DFT results

Crystal & Space group & System & Functional & Result & experimental value \\
\hline
half-Heusler niobium iron antimonide (NbFeSb) & - & - & PBEsol & lowest optical phonon frequency at Γ (imaginary shown as negative) 211.4 1/cm; mean coefficient of linear thermal expansion at T = 300 K 6.545 ppm/K; Grüneisen coefficient at a temperature of 300 K 1.625; constant-pressure heat capacity (Cp) at 300 K 69.12 J/(mol K); entropy at 298.15 K 83.58 J/(mol K) & linear thermal expansion coefficient 8 10⁻⁶/K (powder, 300 to 1073 K, high-temperature XRD in He) \\
Sc$_2$YN$_3$ & I4/mmm & - & PET-OMAD-S (machine-learned potential) & lowest optical phonon frequency at Γ (imaginary shown as negative) 166.8 1/cm; mean coefficient of linear thermal expansion at T = 300 K 9.444 ppm/K; Grüneisen coefficient at a temperature of 300 K 1.936; constant-pressure heat capacity (Cp) at 300 K 120.42 J/(mol K); entropy at 298.15 K 110.28 J/(mol K) & - \\
D022 niobium trialuminide (NbAl3) & - & - & PBEsol & lowest optical phonon frequency at Γ (imaginary shown as negative) 174.2 1/cm; mean coefficient of linear thermal expansion at T = 300 K 8.741 ppm/K; linear thermal expansion coefficient perpendicular to the c axis at 300 K 8.174 ppm/K; c-axis coefficient of thermal expansion (CTE) at 300 K 9.875 ppm/K; Grüneisen coefficient at a temperature of 300 K 1.512; constant-pressure heat capacity (Cp) at 300 K 88.52 J/(mol K) & - \\
LiAu$_3$ & Pm$\bar{3}$m & - & PBEsol & lowest optical phonon frequency at Γ (imaginary shown as negative) 93.40 1/cm; mean coefficient of linear thermal expansion at T = 300 K 14.55 ppm/K; Grüneisen coefficient at a temperature of 300 K 2.290; constant-pressure heat capacity (Cp) at 300 K 97.56 J/(mol K); entropy at 298.15 K 154.72 J/(mol K) & - \\
ordered Cd$_{0.5}$Zn$_{0.5}$O & P$\bar{4}$m2 & - & PBEsol & lowest optical phonon frequency at Γ (imaginary shown as negative) 48.98 1/cm; mean coefficient of linear thermal expansion at T = 300 K 1.839 ppm/K; Grüneisen coefficient at a temperature of 300 K 0.273; constant-pressure heat capacity (Cp) at 300 K 41.60 J/(mol K); entropy at 298.15 K 52.58 J/(mol K) & - \\
L12 TiPd$_3$ & - & - & PBEsol & lowest optical phonon frequency at Γ (imaginary shown as negative) 143.8 1/cm; mean coefficient of linear thermal expansion at T = 300 K 10.06 ppm/K; Grüneisen coefficient at a temperature of 300 K 2.293; constant-pressure heat capacity (Cp) at 300 K 97.48 J/(mol K); entropy at 298.15 K 132.24 J/(mol K) & - \\
sperrylite (platinum diarsenide) (PtAs2) & - & - & PET-OMAD-S (machine-learned potential) & lowest optical phonon frequency at Γ (imaginary shown as negative) 98.56 1/cm; mean coefficient of linear thermal expansion at T = 300 K 7.784 ppm/K; Grüneisen coefficient at a temperature of 300 K 1.534; constant-pressure heat capacity (Cp) at 300 K 70.50 J/(mol K); entropy at 298.15 K 92.64 J/(mol K) & - \\
ScCo2Si2 & I4/mmm & - & PBEsol & lowest optical phonon frequency at Γ (imaginary shown as negative) 196.9 1/cm; mean coefficient of linear thermal expansion at T = 300 K 7.947 ppm/K; Grüneisen coefficient at a temperature of 300 K 1.517; constant-pressure heat capacity (Cp) at 300 K 108.70 J/(mol K); entropy at 298.15 K 111.25 J/(mol K) & - \\
hcp rhenium (Re) & P6$_3$/mmc & under 2 GPa & PBEsol & lowest optical phonon frequency at Γ (imaginary shown as negative) 86.73 1/cm; mean coefficient of linear thermal expansion at T = 300 K 5.360 ppm/K; linear thermal expansion coefficient perpendicular to the c axis at 300 K 5.792 ppm/K; c-axis coefficient of thermal expansion (CTE) at 300 K 4.498 ppm/K; Grüneisen coefficient at a temperature of 300 K 2.348; constant-pressure heat capacity (Cp) at 300 K 24.79 J/(mol K) & Re (P63/mmc) at ambient pressure: linear thermal expansion coefficient 7 10⁻⁶/K (298 K), linear thermal expansion coefficient 7 10⁻⁶/K (in the basal plane, 293 to 1200 K), linear thermal expansion coefficient 6.25 10⁻⁶/K (along c, 293 to 1200 K), Grüneisen parameter 2.44; Re (hexagonal, P63/mmc) at ambient pressure: heat capacity 25.48 J/(mol K) \\
pyrite-type copper diselenide (CuSe2) & - & - & PBEsol & lowest optical phonon frequency at Γ (imaginary shown as negative) 78.18 1/cm; mean coefficient of linear thermal expansion at T = 300 K 14.43 ppm/K; Grüneisen coefficient at a temperature of 300 K 1.560; constant-pressure heat capacity (Cp) at 300 K 74.70 J/(mol K); entropy at 298.15 K 116.13 J/(mol K) & - \\
sodium hydrogen fluoride (NaHF$_2$) & R$\bar{3}$m & - & PBEsol & lowest optical phonon frequency at Γ (imaginary shown as negative) 154.8 1/cm; mean coefficient of linear thermal expansion at T = 300 K 29.40 ppm/K; linear thermal expansion coefficient perpendicular to the c axis at 300 K 41.84 ppm/K; c-axis coefficient of thermal expansion (CTE) at 300 K 4.511 ppm/K; Grüneisen coefficient at a temperature of 300 K 1.169; constant-pressure heat capacity (Cp) at 300 K 70.56 J/(mol K) & heat capacity 75 J/(mol K) (298.15 K, evaluated compilation) \\
Heusler LuPd2In & Fm-3m & - & PET-OMAD-S (machine-learned potential) & lowest optical phonon frequency at Γ (imaginary shown as negative) 81.74 1/cm; mean coefficient of linear thermal expansion at T = 300 K 16.57 ppm/K; Grüneisen coefficient at a temperature of 300 K 2.554; constant-pressure heat capacity (Cp) at 300 K 101.44 J/(mol K); entropy at 298.15 K 180.96 J/(mol K) & - \\
RbBiS$_2$ & R$\bar{3}$m & - & PET-OMAD-S (machine-learned potential) & lowest optical phonon frequency at Γ (imaginary shown as negative) 54.77 1/cm; mean coefficient of linear thermal expansion at T = 300 K 23.36 ppm/K; linear thermal expansion coefficient perpendicular to the c axis at 300 K 18.49 ppm/K; c-axis coefficient of thermal expansion (CTE) at 300 K 33.10 ppm/K; Grüneisen coefficient at a temperature of 300 K 1.966; constant-pressure heat capacity (Cp) at 300 K 99.80 J/(mol K) & - \\
TaRhCo$_2$ & P4/mmm & - & PET-OMAD-S (machine-learned potential) & lowest optical phonon frequency at Γ (imaginary shown as negative) 138.5 1/cm; mean coefficient of linear thermal expansion at T = 300 K 5.502 ppm/K; Grüneisen coefficient at a temperature of 300 K 1.300; constant-pressure heat capacity (Cp) at 300 K 93.56 J/(mol K); entropy at 298.15 K 118.36 J/(mol K) & - \\
L12 Ni$_3$Ge & - & - & PBEsol & lowest optical phonon frequency at Γ (imaginary shown as negative) 171.9 1/cm; mean coefficient of linear thermal expansion at T = 300 K 11.72 ppm/K; Grüneisen coefficient at a temperature of 300 K 2.155; constant-pressure heat capacity (Cp) at 300 K 95.76 J/(mol K); entropy at 298.15 K 115.76 J/(mol K) & - \\
antifluorite dimagnesium stannide (Mg2Sn) & Fm$\bar{3}$m & under 1.5 GPa & PET-OMAD-S (machine-learned potential) & lowest optical phonon frequency at Γ (imaginary shown as negative) 195.4 1/cm; mean coefficient of linear thermal expansion at T = 300 K 17.85 ppm/K; Grüneisen coefficient at a temperature of 300 K 1.558; constant-pressure heat capacity (Cp) at 300 K 72.30 J/(mol K); entropy at 298.15 K 103.44 J/(mol K) & Mg2Sn (Fm-3m) at ambient pressure: linear thermal expansion coefficient 15 10⁻⁶/K (293 K), Grüneisen parameter 1.27 (high-temperature value, thermal expansion), heat capacity 72.5 J/(mol K) (300 K), standard entropy 101.5 J/(mol K) (298 K) \\
MoRuSi & F$\bar{4}$3m & - & PET-OMAD-S (machine-learned potential) & lowest optical phonon frequency at Γ (imaginary shown as negative) 229.3 1/cm; mean coefficient of linear thermal expansion at T = 300 K 6.508 ppm/K; Grüneisen coefficient at a temperature of 300 K 1.875; constant-pressure heat capacity (Cp) at 300 K 67.68 J/(mol K); entropy at 298.15 K 75.48 J/(mol K) & - \\
ordered In$_{0.25}$Al$_{0.75}$P & I$\bar{4}$2m & - & PBEsol & lowest optical phonon frequency at Γ (imaginary shown as negative) 101.9 1/cm; mean coefficient of linear thermal expansion at T = 300 K 2.884 ppm/K; Grüneisen coefficient at a temperature of 300 K 0.434; constant-pressure heat capacity (Cp) at 300 K 42.34 J/(mol K); entropy at 298.15 K 48.24 J/(mol K) & - \\
NaZnP & P4/nmm & - & PBEsol & lowest optical phonon frequency at Γ (imaginary shown as negative) 113.7 1/cm; mean coefficient of linear thermal expansion at T = 300 K 20.68 ppm/K; linear thermal expansion coefficient perpendicular to the c axis at 300 K 20.13 ppm/K; c-axis coefficient of thermal expansion (CTE) at 300 K 21.77 ppm/K; Grüneisen coefficient at a temperature of 300 K 1.424; constant-pressure heat capacity (Cp) at 300 K 71.85 J/(mol K) & - \\
dilithium oxide (Li$_2$O) & Fm$\bar{3}$m & under 2.5 GPa & PBEsol & lowest optical phonon frequency at Γ (imaginary shown as negative) 474.2 1/cm; mean coefficient of linear thermal expansion at T = 300 K 16.75 ppm/K; Grüneisen coefficient at a temperature of 300 K 1.311; constant-pressure heat capacity (Cp) at 300 K 51.99 J/(mol K); entropy at 298.15 K 34.53 J/(mol K) & Li2O (Fm-3m) at ambient pressure: linear thermal expansion coefficient 33.6 10⁻⁶/K (300 to 1280 K, mean linear coefficient), heat capacity 53.5 J/(mol K) (298 K); Li2O (cubic, Fm-3m) at ambient pressure: standard entropy 37.7 J/(mol K) (298 K) \\
ordered Mg$_{0.5}$Zn$_{0.5}$Se & P3m1 & - & PET-OMAD-S (machine-learned potential) & lowest optical phonon frequency at Γ (imaginary shown as negative) 47.32 1/cm; mean coefficient of linear thermal expansion at T = 300 K 5.378 ppm/K; linear thermal expansion coefficient perpendicular to the c axis at 300 K 7.699 ppm/K; c-axis coefficient of thermal expansion (CTE) at 300 K 0.735 ppm/K; Grüneisen coefficient at a temperature of 300 K 0.534; constant-pressure heat capacity (Cp) at 300 K 46.82 J/(mol K) & - \\
chalcopyrite copper gallium ditelluride (CuGaTe2) & - & - & PET-OMAD-S (machine-learned potential) & lowest optical phonon frequency at Γ (imaginary shown as negative) 50.01 1/cm; mean coefficient of linear thermal expansion at T = 300 K 8.458 ppm/K; Grüneisen coefficient at a temperature of 300 K 0.912; constant-pressure heat capacity (Cp) at 300 K 96.60 J/(mol K); entropy at 298.15 K 164.08 J/(mol K) & linear thermal expansion coefficient 6.9 10⁻⁶/K \\
tetragonal zirconium(II) hydride (ZrH2) & - & under 5 GPa & PET-OMAD-S (machine-learned potential) & lowest optical phonon frequency at Γ (imaginary shown as negative) 1112 1/cm; mean coefficient of linear thermal expansion at T = 300 K 5.608 ppm/K; Grüneisen coefficient at a temperature of 300 K 1.421; constant-pressure heat capacity (Cp) at 300 K 29.097 J/(mol K); entropy at 298.15 K 33.36 J/(mol K) & ZrH2 (I4/mmm) at ambient pressure: linear thermal expansion coefficient 9.3 10⁻⁶/K (polycrystal, 297 to 573 K, X-ray diffraction), heat capacity 30.99 J/(mol K) (298.15 K, evaluated compilation), standard entropy 35 J/(mol K) (single crystal, 298 K) \\
fluorite-type CuAl2 & Fm-3m & - & PET-OMAD-S (machine-learned potential) & lowest optical phonon frequency at Γ (imaginary shown as negative) 260.1 1/cm; mean coefficient of linear thermal expansion at T = 300 K 12.38 ppm/K; Grüneisen coefficient at a temperature of 300 K 1.543; constant-pressure heat capacity (Cp) at 300 K 68.58 J/(mol K); entropy at 298.15 K 76.80 J/(mol K) & CuAl2 (I4/mcm): linear thermal expansion coefficient 16.1 10⁻⁶/K, heat capacity 73.56 J/(mol K) (290 to 373 K, mean over 17-100 C) \\